Q: What does optB88-vdW give for the calcium zinc nitride CaZn2N2 in P-3m1, #164?
A: The calculated band gap is 0.8 eV.
Experimentally, it has a band gap of 1.9 eV (crystalline CaZn2N2, powder, 300 K, optical absorption).

Task: estimate the r2SCAN meta-GGA result for the titanium niobium tin carbide TiNb3Sn2C2 in P3m1, #156.
Answer: shear modulus 81 GPa and Young's modulus 206 GPa